| crystal | space group | case | theory | remark | result | experimental value |
|---|---|---|---|---|---|---|
| scandium(0001) contact to hafnium diselenide monolayer | - | - | r2SCAN+rVV10 with HSE06 band edges | this method failed a lab check: a barrier's change between two contacts, against spectra | electron barrier 0.15 eV; hole barrier 0.986 eV | - |
| orthorhombic Mg1 S2 Zn1 | Pmc2₁ | magnesium-on-zinc antisite defect (Mg(Zn)), optimal growth conditions for forming the defect | r2SCAN with HSE06 band edges | - | formation energy with Fermi level at valence band top (charge +2) 0.96 eV; formation energy with Fermi level at valence band top (charge 0) 0.01 eV | - |
| Zr5Ge3O | P63/mcm | - | DFT-r2SCAN | - | interband ε2 (3 eV) 16; interband ε2 (5 eV) 13 | - |
| TaNb3As4Se4 | C2 | at 5 GPa | HSEsol | - | density of states within about 0.4 eV of the Fermi level 0.401 states/eV per atom | - |
| Ba7Ga10 | R-3m | - | DFT-r2SCAN | - | formation energy -0.50 eV per atom | - |
| CuAu(101)/niobium pentoxide (110) | - | - | r2SCAN+rVV10 with HSE06 band edges | - | electron barrier 1.54 eV | - |
| TlDyS2 | R-3m | Ca on Dy's site | derived from HSE06 and from a hydrogen-like model (on r2SCAN+rVV10's band mass) | 4f levels left out | distance of the dopant's acceptor level from the nearer band edge 0.01 eV | - |
| NaTl3Th2Te6 | C2/m | - | HSE06, with r2SCAN's spin-orbit correction | - | calculated band gap in the photodiode 1.48 eV | - |
| triclinic Ag1 O14 P4 V2 | P1̄ | - | r2SCAN+U | - | other spins edge below the valence band top 0.80 eV; other spins edge above the conduction band bottom 0.92 eV | - |
| hexagonal Bi3 Cd5 O12 | P6̄2m | - | DFT-r2SCAN | - | volume 13.4 Å³ per atom | - |
| Nd5Ir2 | C2/c | - | DFT-r2SCAN | - | phonon-limited resistivity at 300 K 210.0 μΩ cm | - |
| YRhIrSi2 | I-4m2 | - | DFT-r2SCAN | - | shear modulus 106 GPa; Young's modulus 265 GPa; Poisson ratio 0.25; density 8.96 g/cm³; hydrostatic bulk modulus 176 GPa; universal anisotropy index 0.18 | - |
| tetragonal Eu1 Fe1 Ge3 | I4mm | - | SevenNet-l3i5 (machine-learned potential) | - | shear modulus (Hill average) 25.85 GPa; Young's modulus (Hill average) 70.55 GPa; elastic constant C11 129.8 GPa; elastic constant C12 57.09 GPa; elastic constant C13 69.60 GPa; elastic constant C33 130.2 GPa | - |
| monoclinic C₂H₃CdCl₂N₃S | P2₁/c | - | r2SCAN+rVV10 | - | electrons per atom (filled shells, Cd 4d) 10; band centre from the valence band top (filled shells, Cd 4d) -6.84 eV; electrons per atom (filled shells, C 2p) 2.4; band centre from the valence band top (filled shells, C 2p) -5.72 eV; electrons per atom (filled shells, N 2p) 3.7; band centre from the valence band top (filled shells, N 2p) -4.97 eV | - |
| Sr3Mg2Al9 | Immm | - | DFT-r2SCAN | - | states at the Fermi level per eV per atom of its element (Sr 4d) 0.46; states at the Fermi level per eV per atom of its element (Al 3p) 0.29 | - |
| rhombohedral C1 S2 Sc3 | R3̄m | - | a learned potential, on a structure that the potential relaxed and DFT didn't | - | volume by a learned potential, on a structure that it relaxed and DFT didn't 15.92 Å³ per atom; formation energy by a learned potential, on a structure that it relaxed and DFT didn't -1.718 eV per atom; energy above rivals by a learned potential, on a structure that it relaxed and DFT didn't 51 meV per atom | - |
| wolframite-type gallium orthotantalate | - | - | DFT-r2SCAN | - | calculated least direct gap 4.28 eV | - |
| hexagonal CuCm₃SnS₇ | P6₃ | - | DFT-r2SCAN | - | sizes of spin moments (with spin-orbit coupling, Cm) 6.53 μB; net spin moment (with spin-orbit coupling) 6.84 μB per formula unit | - |
| orthorhombic Cu3 Pd1 Zr4 (1 1 0) surface | Pmm2 | - | DFT-r2SCAN | - | work function 4.02 eV | - |
| tetragonal Ba2 Ga3 Mg1 Sn4 | P4̄m2 | - | DFT-r2SCAN | - | formation energy -0.45 eV per atom | - |
| monoclinic Li3 Pa2 Se6 Tl1 | C2/m | - | r2SCAN+rVV10 | - | calculated band gap 0.65 eV | - |
| tetragonal Co1 Mn1 O6 Ru1 | P4₂nm | - | DFT-HSE06 | - | sizes of the largest moments within atomic spheres (Mn) 2.59 μB; sizes of the largest moments within atomic spheres (Ru) 0.53 μB | - |
| Sr3Rh4Sn13 | Pm-3n | - | DFT-r2SCAN | - | volume 24.0 Å³ per atom | volume 23.54 Å³/atom (diffraction) |
| cubic Cs3 F1 O4 Te1 | P4̄3m | - | r2SCAN+rVV10 | - | energy above hull 23 meV/atom; cohesive energy 3.76 eV/atom; density 4.42 g/cm³; formation energy with spin-orbit coupling -1.851 eV/atom | - |